Calculated properties

Q: What does r2SCAN give for Ti₄Mo₃Pd (space group Pmmm)?
A: The ε_2 at 3 eV excluding the intraband (Drude) term is 18 and the ε_2 at 5 eV excluding the intraband (Drude) term is 11.

Task: estimate the r2SCAN with HSE06 band edges result for the dicobalt silicide/silicon(110) metal-semiconductor junction, with Cl segregated at the interface (remark: this method failed its lab check).
Answer: Schottky barrier to the conduction band 0.53 eV and Schottky barrier to the valence band 0.59 eV

Task: estimate the r2SCAN+rVV10 result for Na₃BiPu₂Se₆ (space group C2/m).
Answer: mean net atomic charge of Na from Bader analysis 0.86 e, mean net atomic charge of Bi from Bader analysis 1.19 e, mean net atomic charge of Pu from Bader analysis 1.73 e and mean net atomic charge of Se from Bader analysis -1.20 e

Q: What does r2SCAN+rVV10 give for Sr₂CuO₂Br₂ (space group I4/mmm)?
A: The average self-force constant of Sr is 109 N/m, the average self-force constant of Cu is 184 N/m, the average self-force constant of O is 129 N/m and the average self-force constant of Br is 58 N/m.

Q: What does r2SCAN+rVV10 give for a Ge₂SbTe₄(100) slab (space group C2/m) (half a layer of Sb termination above 2 Te)?
A: The E_surf is 0.29 J/m^2.

Task: estimate the r2SCAN result for CaLaGa₃OS₆ (space group Cmm2).
Answer: net spin moment 0.00 μB per atom

Task: estimate the r2SCAN result for MgCrRh2 (space group P4/mmm).
Answer: net spin moment 0.00 μB per atom

Q: What does HSE06+SOC give for Ba3In2P4 (space group C2/c)?
A: The σ/τ in the direction of maximum conductivity at zero doping and T = 900 K is 0.00012 ×10¹⁸ per Ω m s, the σ_2/τ (undoped, 900 K) is 7.6e-05 ×10¹⁸ per Ω m s and the σ/τ (no doping, third principal direction, T = 900 K) is 6.3e-05 ×10¹⁸ per Ω m s.

Q: What does r2SCAN give for a (100)-oriented surface of ferruccite (NaBF₄) (F termination above NaBF₂)?
A: The calculated surface gap is 8.83 eV.

Q: What does r2SCAN give for ZrNb₂C₃ (space group C2/m)?
A: The relative spread of the superconducting gap over the Fermi surface (r2SCAN, with any SOC correction) is 24 %, the clean-limit London penetration depth (r2SCAN, with any spin-orbit correction) is 49 nm, the ξ_0 (clean limit, r2SCAN + any SOC correction) is 60 nm, the r2SCAN λ⟨ω²⟩ with spin-orbit correction where applied is 1263 meV² and the Allen-Dynes logarithmic average frequency ω_ln (r2SCAN, any SOC correction included) is 28.6 meV.

Q: What does r2SCAN give for Ta₂IrAl₅ (space group C2/m) (+2.4% uniaxial deformation along [010])?
A: The calculated bandgap energy is 0.00 eV.

Task: estimate the LDA result for Ti3Mo2Al (space group P4/mmm) (at 8 GPa).
Answer: DOS near E_F (about ±0.2 eV) 0.990 states/eV per atom

Q: What does r2SCAN give for Dy5Mg24 (space group I-43m)?
A: The g(E_F) is 0.61 per eV per atom.

Q: What does r2SCAN give for Gd₂FeCoSi₂ (space group P-4m2)?
A: The energy width ΔE of the hyperbolic window is 0.00 eV and the mean imaginary dielectric constant ε₂ due to interband transitions at wavelengths of 800 to 2500 nm is 26.

Task: estimate the PET-MAD-S 1.6 (machine-learned potential) result for BeZn₄Te₅ (space group I-4).
Answer: formation energy -0.57 eV per atom

Task: estimate the r2SCAN result for LaMg2MnN4 (space group Pmn21).
Answer: N_v at 300 K 3.3e+20 cm⁻³, energy offset ΔE to the next same-spin valence band 0.00 eV and magnitude of the VBM offset between spin channels 0.99 eV

Q: What does r2SCAN give for a rutile-type PdF₂(100) slab (space group P4₂/mnm) (F termination above Pd)?
A: The filled surface-state position with respect to the VB maximum is 0.37 eV, the surface LUMO depth below the bulk conduction band minimum is 0.52 eV and the direction-averaged surface stress (tensile positive) is 1.0 N/m.

Task: estimate the r2SCAN+rVV10 result for Ba₂HfS₄ (space group P2₁/m).
Answer: band gap pressure coefficient -53.2 meV/GPa, calculated derivative of the band gap with respect to ln V 1.64 eV, calculated rate of change of the minimum vertical gap with the natural logarithm of volume 1.64 eV and bulk modulus 30.8 GPa

Task: estimate the r2SCAN+D3(BJ) result for HfVTi₃S₁₀ (space group P3m1).
Answer: spin polarization near E_F 54.64 % and maximum site-projected spin moment 1.261 μB

Q: What does r2SCAN+rVV10 give for P63/mmc MoSe2(0001) on P-3m1 SnS2(0001)?
A: The interface separation energy is 0.275 J/m^2, the minimum interfacial distance is 3.50 Å and the interfacial dipole is -0.0724 eV.

Q: What does r2SCAN give for YNi₂Si₃ (space group I4/mmm)?
A: The bare Drude plasma energy is 4.29 eV, the lowest unscreened intraband plasma energy over electric-field directions is 3.21 eV, the ħω of the lowest plasmon is 17.72 eV, the Q_LSP (−ε′/ε″) at 633 nm is 0.16, the absorptance averaged over the solar spectrum in the opaque limit is 45 % and the daylight transmission at 10 nm thickness is 38 %.

Task: estimate the PBEsol result for Ti₂Zr₄B₃C (space group C2) (remark: without LO-TO splitting).
Answer: maximum zone-center phonon frequency (no LO-TO splitting) 598 cm⁻¹

Task: estimate the r2SCAN+rVV10 and r2SCAN result for Sr₃LaP₃ (space group P2₁3) (remark: signs depend on the cell's orientation).
Answer: piezoelectric stress coefficient e14 0.28 C m⁻²

Task: estimate the r2SCAN+rVV10 result for Sr4OI6 (space group P63mc).
Answer: maximum phonon frequency 369 cm⁻¹, highest Γ-point LO phonon wavenumber 369 cm⁻¹, average phonon frequency ⟨ω⟩ 108 cm⁻¹, T_D derived from the average phonon frequency 207 K, widest phononic band gap 149 cm⁻¹ and ZPE 20.1 meV atom⁻¹

Task: estimate the r2SCAN+rVV10 shifted to the HSE06 gap result for ZnGa₂Te₄ (space group I-42m).
Answer: calculated excess of the optical onset over the energy gap 0.19 eV, E_onset (direct absorption, α = 10/μm) 2.40 eV, linear absorption coefficient (direct transitions, 589 nm) 5.1 per μm and ideal solar cell efficiency for a 0.5 μm thick absorber with direct absorption only 27.0 %

Task: estimate the r2SCAN shifted to the HSE06 gap result for AcH₂F (space group P6₃/mmc).
Answer: E_onset (direct absorption, α = 1/μm) 3.84 eV, calculated excess of the optical onset over the energy gap 0.53 eV, E_onset (direct absorption, α = 10/μm) 4.66 eV, linear absorption coefficient (direct transitions, 589 nm) 0.00 per μm and ideal solar cell efficiency for a 0.5 μm thick absorber with direct absorption only 0.1 %

Q: What does r2SCAN give for KYP₂O₇ (space group P2₁/c)?
A: The vibrational contribution to the free energy at 50 K is 86 meV atom⁻¹, the vibrational contribution to the free energy at 100 K is 83 meV atom⁻¹, the vibrational contribution to the free energy at 200 K is 72 meV atom⁻¹, the vibrational contribution to the free energy at 298 K is 55 meV atom⁻¹, the vibrational contribution to the free energy at 600 K is -31 meV atom⁻¹ and the vibrational contribution to the free energy at 1000 K is -197 meV atom⁻¹.

Q: What does r2SCAN+SOC give for Ca₅Ga₂As₆ (space group Pbam) (remark: The undoped crystal's own electrons and holes change the coefficient by 10 μV/K or more up to 10¹⁹ per cm³ at 600 K and up to 10²⁰ at 900 K, and the second set's often at heavier doping and lower temperature too. Those values, of which some even have their sign reversed, hang on the gap, and on giving electrons and holes the same relaxation time. r2SCAN usually makes a gap too narrow. HSE06 gives these bands a gap of 0.69 eV)?
A: The 300 K intrinsic carrier concentration is 1.9e+16 cm⁻³, the 600 K intrinsic carrier concentration is 2.1e+18 cm⁻³ and the 900 K intrinsic carrier concentration is 1.3e+19 cm⁻³.

Task: estimate the r2SCAN result for WMoRu₃Ag₃ (space group Amm2).
Answer: V/N 15.4 Å^3/atom

Task: estimate the HSE06 with spin-orbit coupling result for TlBiS₂ (space group R-3m) (structure relaxed with r2SCAN+rVV10).
Answer: calculated bandgap energy 0.26 eV
When it is measured, the band gap is 0.4 eV.

Q: What does r2SCAN give for Heusler MnCo₂Ge (-1.5% isotropic strain within the (001) plane)?
A: The DOS near E_F (about ±0.2 eV) is 0.315 states/eV per atom, the mean magnitude of the group velocity on the Fermi surface is 5.368 10⁵ m/s, the spin polarization near E_F is 81.72 %, the maximum site-projected spin moment is 3.221 μB, the m_L (most magnetic element) is 0.012 μB and the strain energy is 4.659 meV atom⁻¹.
Experiment gives unstrained MnCo2Ge (Fm-3m) an ordered moment of 3.25 μB (for Mn, XMCD).

Q: What does r2SCAN+rVV10 with HSE06 band edges give for C substituting for As in SrCa₈As₆ (space group R-3)?
A: The ZPL energy for electron capture by the 0 charge state is 1.11 eV, the Franck–Condon shift for electron capture at charge 0 is 0.39 eV, the average phonon energy for electron capture in charge state 0 is 24 meV, the lower bound to the Huang-Rhys S factor for electron capture at a centre in charge state 0 is 16.7, the classical barrier for nonradiative electron capture in the 0 charge state is 0.32 eV and the emission peak energy for radiative electron capture in charge state 0 is 0.71 eV.